formula & space group & system & theory & remark & result & experimental value \\
\hline
As2Te3(100) (C2/m)/PbS(100) (Fm-3m) & - & - & r2SCAN+rVV10 & - & work of interfacial separation 0.260 J m⁻²; shortest film–substrate distance 3.26 Å; interfacial dipole energy 0.0912 eV & - \\
SrAg2MnBr8 & P2/m & - & r2SCAN+U+rVV10 & - & zz component of the Ag electric-field-gradient tensor in its principal axis system -4.25 ×10²¹ V/m²; silver electric field gradient (EFG) asymmetry parameter 0.66; zz component of the Sr electric-field-gradient tensor in its principal axis system -4.32 ×10²¹ V/m²; strontium electric field gradient (EFG) asymmetry parameter 0.47; abs(CQ) for Sr 31.9 MHz; highest ν_NQR(Sr) 5.21 MHz & - \\
melt-quenched amorphous Ge29Si21Te42Se8 & - & - & r2SCAN+rVV10 & a learned potential made the glass & mean Born charge of Ge 1.47 e; mean Born charge of Se -1.74 e; mean Born charge of Si 1.28 e; mean Born charge of Te -1.30 e & - \\
cadmium hydroxyfluoride (Cd(OH)F) & P2_12_12_1 & - & r2SCAN meta-GGA & - & zz component of the Cd electric-field-gradient tensor in its principal axis system -9.58 ×10²¹ V/m²; cadmium electric field gradient (EFG) asymmetry parameter 0.88; zz component of the O electric-field-gradient tensor in its principal axis system 8.12 ×10²¹ V/m²; oxygen electric field gradient (EFG) asymmetry parameter 0.15; abs(CQ) for O 5.02 MHz; highest ν_NQR(O) 1.50 MHz & - \\
Zn3Mn2Si4O14 & C2/c & - & r2SCAN+U & - & mean Bader charge on zinc atoms 1.39 e; mean Bader charge on manganese atoms 1.86 e; mean Bader charge on silicon atoms 3.33 e; mean Bader charge on oxygen atoms -1.51 e & - \\
inverse Heusler Fe2CoSi & F-43m & -0.75% biaxial strain in the (001) plane & SCAN & - & magnetization M 1.25 μB per atom & unstrained Fe2CoSi (F-43m): saturation moment per atom 1.3 μB (polycrystal, 1.8 K, SQUID magnetometry) \\
Ag(111) (Fm-3m)/SnNb2O6(100) (C2/c) & - & - & r2SCAN+rVV10 & - & shortest film–substrate distance 2.76 Å; interfacial dipole energy 0.941 eV & - \\
MnAl6 & Cmcm & Au substituting for Al (site 1 of 3), 1 in 24 & r2SCAN meta-GGA & - & ΔE_sub -0.01 eV & - \\
K2CdSiS3Te & Cm & - & HSE06 hybrid DFT & - & lowest zone-center optical phonon frequency (negative if imaginary) 45.75 1/cm & - \\
L12 zirconium trialuminide & - & Hf_{Zr}, substituted fraction x = 1/8 & DFT (PBEsol) & - & ΔE_sub 0.39 eV & - \\
indium sulfide iodide (InSI) & Pmmn & - & HSE06 hybrid DFT & - & calculated band gap 2.22 eV & - \\
PrPdSn & P-62m & - & r2SCAN meta-GGA & metallic, and in good metals electrons carry most of the heat & bulk modulus divided by modulus of rigidity 2.11; longitudinal sound velocity 4.19 km s⁻¹; shear wave velocity 2.25 km s⁻¹; average acoustic velocity 2.52 km s⁻¹; Debye temperature 262 K; glass limit of κ_lat 0.59 W/mK & - \\
AlNbBr8 & Cmcm & - & HSE06 hybrid DFT & - & calculated smallest direct gap 2.47 eV; calculated energy gap including spin-orbit interaction 2.40 eV & - \\
a-W62Zn38 & - & - & r2SCAN meta-GGA & a learned potential made the glass; some cells are partly ordered; not converged & Seebeck coefficient at room temperature -1.9 μV K⁻¹ & - \\
cesium potassium antimonide (CsK2Sb) & Fm-3m & - & r2SCAN meta-GGA & - & lowest zone-center optical phonon frequency (negative if imaginary) 52.58 1/cm; κl,avg (300 K) 0.466 W/mK; mean phonon thermal conductivity κph at room temperature, excluding phonon-isotope scattering 0.467 W/mK & - \\
Sr3CoInO6 & R-3c & - & r2SCAN+U & - & distance to the convex hull 0.0 meV per atom; volumetric mass density 6.02 g cm⁻³ & - \\
Sc2Ti2SbAs & I4mm & - & r2SCAN meta-GGA & - & density of electronic states at εF 0.56 per eV per atom & - \\
Y3ZrPd12 & P4/mmm & - & r2SCAN meta-GGA & - & interband part of Im ε(ω) at a photon energy of 3 eV 22; interband part of Im ε(ω) at a photon energy of 5 eV 10 & - \\
HfS2(0001) (P-3m1)/HfO2(111) (Fm-3m) stack & - & - & r2SCAN+rVV10 with HSE06 band edges & - & band offset VBM(HfS2) − VBM(HfO2) 0.54 eV; band offset CBM(HfS2) − CBM(HfO2) -3.04 eV & - \\
Sr2PdAg3 & Pmm2 & - & r2SCAN meta-GGA & - & zz component of the Pd electric-field-gradient tensor in its principal axis system 4.66 ×10²¹ V/m²; palladium electric field gradient (EFG) asymmetry parameter 0.08; abs(CQ) for Pd 74.3 MHz; highest ν_NQR(Pd) 22.3 MHz & - \\
Fe3Al2Si3 & P-1 & - & r2SCAN meta-GGA & - & elastic constant C24 27.2 GPa; elastic constant C25 10.0 GPa; elastic constant C26 -18.6 GPa; elastic constant C34 -1.4 GPa; elastic constant C35 -1.1 GPa; elastic constant C36 10.5 GPa & - \\
pseudo-hollandite TlCr5S8 & - & - & r2SCAN meta-GGA & - & elastic constant C11 108 GPa; elastic constant C12 31.5 GPa; elastic constant C13 39.6 GPa; elastic constant C22 154 GPa; elastic constant C23 37.9 GPa; elastic constant C33 108 GPa & - \\
Bi5Ir2O12 & C2/m & compare: mixture & LDA against the same mixture relaxed again & - & LDA energy relative to the mixture of competing phases 34 meV per atom & - \\
Ag2FeF6 & C2/m & - & r2SCAN meta-GGA & - & Curie temp. 240 K; mean-field estimate of the ordering temperature 306 K; ΘCW 306 K; spin wave (SW) bandwidth WSW 56 meV & - \\
Cd2SbBr & I-42d & - & r2SCAN+rVV10 & - & zz component of the Cd electric-field-gradient tensor in its principal axis system -20.6 ×10²¹ V/m²; cadmium electric field gradient (EFG) asymmetry parameter 0.25; zz component of the Sb electric-field-gradient tensor in its principal axis system -0.17 ×10²¹ V/m²; antimony electric field gradient (EFG) asymmetry parameter 0.00; abs(CQ) for Sb 2.24 MHz; highest ν_NQR(Sb) 0.671 MHz & - \\
ZnSi64 & P-43m & - & r2SCAN meta-GGA & - & distance to the convex hull 39 meV per atom; cohesive energy Ec 4.58 eV per atom; volumetric mass density 2.38 g cm⁻³ & - \\
lead tetraborate (PbB4O7) & Pmn2_1 & C_{O}, 4b position, fractional coordinates 0.22, 0.87, 0.32, optimal growth conditions for forming the defect & r2SCAN with HSE06 band edges & further charges may be stable & formation energy at the VBM for charge state +1 3.22 eV; formation energy at the VBM for charge state 0 4.19 eV; formation energy at the VBM for charge state -1 6.14 eV & - \\
CsLiFeCl4 & P-1 & - & r2SCAN+U+rVV10 & - & electron effective mass mn* (density of states) 13 m0; effective density of states in the conduction band at room temperature 1.2e+21 cm^-3; energy distance to the next-lowest conduction band with the same spin orientation 0.01 eV; valence band DOS mass 15 m0; hole effective density of states (Nv) at room temperature 1.5e+21 cm^-3; VB1–VB2 splitting in the spin channel of the VBM 0.10 eV & - \\
Hf2NiPd3 & P4mm & - & r2SCAN meta-GGA & - & hafnium 5d occupation number per atom 2.9; band center ε_5d − EF of occupied Hf states -2.59 eV; nickel 3d occupation number per atom 8.9; band center ε_3d − EF of occupied Ni states -1.34 eV; palladium 4d occupation number per atom 9.2; band center ε_4d − EF of occupied Pd states -3.30 eV & - \\
C20H14Cl2N2 & P-1 & - & r2SCAN+rVV10 shifted to the HSE06 gap & - & refractive index n at 56° from [100] (λ = 589 nm) 1.77; refractive index (589 nm, 49° from c) 1.92; refractive index (589 nm, 45° from c) 1.95 & - \\
Si_Ga at the Pt(001)/GaN(0001) interface & - & impurity sheet density 1.42×10¹⁴ cm⁻² & r2SCAN meta-GGA & a nearly equal site gives another shift; a lone dopant may differ; an idealized interface; this method failed its lab check on Si and Ge & change in n-type Schottky barrier height (doped − undoped) -0.73 eV & - \\
CoPtSi4 & R-3m & - & HSE06 hybrid DFT & - & calculated band gap 0.00 eV & - \\